r2SCAN+rVV10 predicts that 1L-BiTeCl/1L-In2Se3-oct has an Eb of 10.19 meV Å⁻² and an interlayer spacing of 3.348 Å.
SCAN+rVV10 predicts that CdMnV [I4mm] has a DOS near EF (about ±0.2 eV) of 0.489 states/eV per atom and a mean Fermi speed of 1.944 10⁵ m/s.
r2SCAN+rVV10 gives Im-3m Mo(110) on Cmcm BaZnOS(110), fit 2 a minimum interfacial distance of 2.03 Å and a potential step due to the interface dipole of 1.35 eV.
r2SCAN meta-GGA predicts that Cu₃La₂Zn₅ [Ibam] has a distance between the nearest copper and zinc atoms of 2.48 Å and a distance between the nearest lanthanum and copper atoms of 3.03 Å.
r2SCAN meta-GGA gives BaCoGaZn₂ [P4/mmm] a bare intraband plasma frequency ħω_p of 1.91 eV, a lowest unscreened intraband plasma energy over electric-field directions of 1.83 eV, a lowest plasmon energy of 12.05 eV, a fraction of incident sunlight absorbed by an opaque specimen of 52 %, a daylight transmission at 10 nm thickness of 21 % and a spectral width of the indefinite-permittivity range of 0.00 eV.
r2SCAN+rVV10 gives a film of Mg(0001) on Be₂C(111) a minimum interfacial distance of 2.56 Å and a potential step due to the interface dipole of 0.689 eV.
r2SCAN meta-GGA predicts that Cu₃LaO₆ [P4/mmm] has a magnetization M of 0.00 Bohr magnetons per atom.
r2SCAN+U+rVV10 predicts that CsCoRhCl6 [C2] has a valence-band effective DOS at 300 K of 2.7e+20 per cm³, a spacing between the uppermost valence band and the next one of like spin of 0.02 eV and an absolute energy difference between the majority- and minority-spin VBMs of 0.04 eV.
r2SCAN meta-GGA gives Be₂F₇LiNa₂ [P4̄2₁m] a formation enthalpy of -3.31 eV atom⁻¹.
r2SCAN+rVV10 shifted to the HSE06 gap predicts that Bi₅Cu₂K₃S₁₀ [Pnnm] has a RI (long-wavelength limit) of 2.90, an electronic dielectric constant of 8.40, a real refractive index (589 nm) of 3.26, a double refraction at long wavelengths of 0.160, a birefringence at 589 nm of 0.262 and a direct optical absorption onset E_onset at 1 μm⁻¹ of 1.79 eV.
r2SCAN meta-GGA predicts that Bi₂O₉PbTa₂ [Cmcm] has a VB1–VB2 splitting of 0.00 eV.
r2SCAN+U gives PbCuVO4(OH) [Pnma] a V 3d electron count per atom (filled states) of 2.9, a barycentre of the filled part of the V 3d band referenced to the valence band edge Ev of -3.32 eV, an O 2p electron count per atom (filled states) of 4.9, a barycentre of the filled part of the O 2p band referenced to the valence band edge Ev of -2.72 eV, a H 1s electron count per atom (filled states) of 0.3 and a barycentre of the filled part of the H 1s band referenced to the valence band edge Ev of -6.36 eV.
r2SCAN+U predicts that ThPu2O6 [P-3m1] has an unsigned on-site spin magnetic moment (Pu, w/ SOC) of 3.51 μB.
r2SCAN+U and HSE06 gives VSiO(PO4)2 [P4/ncc] an ε(0) of 5.3.
r2SCAN+rVV10 gives C₈H₈ClNO [Cc] a hole effective mass at 3 degrees from the direction perpendicular to the bc plane of 2.5 m_0, a mh at 3° to [001] of 7.4 m_0 and a m*h,b of 26 m_0.
r2SCAN meta-GGA gives Ag₂Ni₄Si₇ [C2/m] an ε2 at 0.5 eV excluding the intraband (Drude) term of 29, an ε2 at 0.75 eV excluding the intraband (Drude) term of 28, an ε2 at 1 eV excluding the intraband (Drude) term of 35, an ε2 at 1.25 eV excluding the intraband (Drude) term of 34, an ε2 at 1.5 eV excluding the intraband (Drude) term of 25 and an ε2 at 2 eV excluding the intraband (Drude) term of 19.
EAM (force field) gives AuCu₃ [I4/mmm] (uniaxial strain ∥ [001]: +3%) a volume per atom of 13.1 Å³/atom. In the lab, unstrained AuCu3 (Pm-3m) shows a volume of 13.08 Å³/atom (diffraction).
r2SCAN meta-GGA predicts that B₃InTa₃ [Cmcm] has a volume per atom of 13.3 Å³/atom.
PBEsol+DMFT gives TiS [P-6m2] a maximum dynamically screened moment of a d shell in the paramagnetic state of 0.050 μB, a maximum instantaneous local moment of a d shell of 1.580 μB and a mass enhancement factor of 1.193.
r2SCAN meta-GGA predicts that Na2La2PtO6 [C2] has an O 2p electron count per atom (filled states) of 4.9 and a barycentre of the filled part of the O 2p band referenced to the valence band edge Ev of -2.63 eV.
r2SCAN+rVV10 gives C₁₂H₁₆O₂ [P1̄] an elastic constant C44 of 6.3 GPa, an elastic constant C55 of 4.8 GPa, an elastic constant C66 of 9.1 GPa, an elastic constant C14 of 0.4 GPa, an elastic constant C15 of -0.3 GPa and an elastic constant C16 of 0.1 GPa.
HSE06 with spin–orbit coupling gives holes in CuInMgTe₃ [Cm] a peak τ-scaled power factor σS²/τ at 300 K under the constraint abs(S) ≥ 100 μV K⁻¹ of 5.9 ×10¹⁰ W/(m K² s).
HSE06 hybrid DFT predicts that the Ag₃AlGa₂Se₆(103) surface [I4̄] (3 Ag termination above 3 Se, 3 Ag, 3 Se and GaAl₂, from the bulk band edges) has a surface ionization energy of 5.95 eV.
r2SCAN with spin–orbit coupling gives electrons in InSe [I4/mmm] (remark: The undoped crystal's own electrons and holes change the coefficient by 10 μV/K or more up to 10²⁰ per cm³ at 300 K, up to 10²⁰ at 600 K and up to 10²⁰ at 900 K, and the second set's often at heavier doping and lower temperature too. Those values hang on the overlap, and on giving electrons and holes the same relaxation time. r2SCAN can close a real gap. HSE06 gives these bands a gap of 0.13 eV) a maximum PF/τ at 300 K of 8.8 ×10¹⁰ W/(m K² s), a maximum PF/τ at 600 K of 25 ×10¹⁰ W/(m K² s) and a maximum PF/τ at 900 K of 43 ×10¹⁰ W/(m K² s).